DFT results

[r²SCAN] NbO(PO4) (space group Pna21): density-of-states mass of conduction electrons = 3.8 m_0, effective conduction band density of states (300 K) = 1.8e+20 cm⁻³, energy separation between the two lowest conduction bands = 0.00 eV, hole effective mass = 3.0 m_0, valence-band density-of-states effective mass = 6.4 m_0, effective valence band density of states (300 K) = 4.1e+20 cm⁻³
[r²SCAN] defect chalcopyrite ZnGa2S4 (space group I-4): stiffness matrix element C11 = 74.9 GPa, stiffness matrix element C12 = 35.9 GPa, stiffness matrix element C13 = 40.1 GPa, stiffness matrix element C33 = 81.7 GPa, stiffness matrix element C44 = 44.8 GPa, stiffness matrix element C66 = 44.3 GPa
[r²SCAN] Ge2Si (space group I-4m2): lattice parameter along the a axis = 3.951 angstrom, lattice parameter c = 16.76 angstrom, ρ_calc = 4.402 g/cc, mean NN distance = 2.412 angstrom
[HSE06 + spin-orbit coupling] TlPd3O4 (space group Fm-3m), hole carriers: S at carrier concentration 1e+18 cm⁻³ and T = 900 K = 761 uV/K, S at carrier concentration 1e+19 cm⁻³ and T = 900 K = 563 uV/K, S at carrier concentration 1e+20 cm⁻³ and T = 900 K = 366 uV/K, S at carrier concentration 1e+21 cm⁻³ and T = 900 K = 177 uV/K
[PBEsol + spin-orbit coupling] Hf2Zr2C3 (space group C2/m): λ_e-ph = 0.30, partial λ of the lowest three phonon branches relative to λ_tot = 15 %, superconducting transition temperature = 0.00 K, T_c (anisotropic) = 0.00 K, phonon-enhanced Sommerfeld coefficient = 7.4 mJ/(K² mol of formula units), density of states at the Fermi level for both spins = 0.35 per eV per atom
[B3LYP] B2 LuIr (space group Pm-3m): atomic volume = 19 Å3/atom [expt.: volume = 18.50 Å³/atom (diffraction)]
[r²SCAN] Ba2CaF6 (space group Immm): a-axis electron effective mass = 0.52 m_0, electron mass parallel to the c-axis = 0.54 m_0, m_e* along b = 0.58 m_0
[HSE] Au2HfTe3 (space group C2/m): calculated E_gap = 0.8 eV
[r²SCAN+U] Cs3NaPu2I9 (space group C2/m): Cs 5p orbital occupancy per atom = 6.0, E_F-referenced center of mass of the occupied Cs 5p partial DOS = -9.99 eV, Pu 6d orbital occupancy per atom = 1.8, Pu 5f orbital occupancy per atom = 5.6, E_F-referenced center of mass of the occupied Pu 5f partial DOS = -1.35 eV, I 5p orbital occupancy per atom = 5.5
[r²SCAN] half-Heusler HfRhSb (remark: signs depend on the cell's orientation): lattice contribution to the linear electro-optic coefficient r41 = -1.25 pm/V
[r²SCAN] Ba3P3N7 (space group P2/c): ω_LO,max = 1150 1/cm
[r²SCAN] Cs2(AsF6)F2 (space group C2/m): d_NN(As–F) = 1.73 angstrom, shortest F–F distance = 1.97 angstrom, d_NN(Cs–F) = 2.92 angstrom
[GGA-PBEsol] Ag2PbTe3 (space group Imm2): lowest zone-centre optic mode frequency (negative when imaginary) = 24.63 1/cm
[r²SCAN + spin-orbit coupling] Mn2CoNi2PtAl2 (space group P-4m2): m_orb(Co) for M ∥ c = 0.036 μ_B, m_orb(Co) for M ∥ a = 0.039 μ_B
[r²SCAN+U] SrFe(CO3)2 (space group P-1): stiffness matrix element C44 = 30.6 GPa, stiffness matrix element C55 = 31.4 GPa, stiffness matrix element C66 = 42.6 GPa, stiffness matrix element C14 = -23.4 GPa, stiffness matrix element C15 = 17.6 GPa, stiffness matrix element C16 = -6.1 GPa
[RPA@r²SCAN] CsNa2AgO2 (space group I4/mmm) (remark: doubtful: it includes the strain energy of another functional's geometry): formation enthalpy = -1.1 eV per atom
[r²SCAN] Ca2Ir5Ga4 (space group Fmmm): ⟨V_Bader⟩(Ca) = 13.8 Å3, ⟨V_Bader⟩(Ir) = 23.6 Å3, ⟨V_Bader⟩(Ga) = 13.9 Å3
[r²SCAN] Sc2Ni2Zn3 (space group C2/m): stiffness matrix element C44 = 80.9 GPa, stiffness matrix element C55 = 54.5 GPa, stiffness matrix element C66 = 32.6 GPa, stiffness matrix element C15 = -5.5 GPa, stiffness matrix element C25 = 3.9 GPa, stiffness matrix element C35 = 16.9 GPa
[r²SCAN+rVV10] CuInZrTe3 (space group Pnma): DOS at E_F with SOC = 0.03 per eV per atom
[r²SCAN+U] NiTiTeO6 (space group P-31c): absolute value of the spin moment μ_S at the Ni site (SOC included) = 1.75 μ_B
[TM] Sc2Cu2Sn (space group P4/mbm) (remark: doubtful: the cell isn't fully relaxed): near-Fermi-level density of states (DOS, window half-width ≈ 0.2 eV) = 0.451 states/eV per atom
[PBEsol+DMFT] VNi2Te6 (space group C2/m), at 1.5 GPa: max. long-lived d moment (PM state) = 1.982 μ_B, max. instantaneous d moment = 2.524 μ_B
[r²SCAN with HSE06 band edges] ZnRhF5 (space group C2/c), H_i: emission linewidth at room temperature for hole capture by the 0 charge state = 0.54 eV
[r²SCAN+rVV10] cadmium tetraphosphide (space group P2_1/c): phonon thermal conductivity κ_ph in the direction where it is highest, from the Boltzmann equation with r2SCAN at room temperature = 1.71 W/(m K)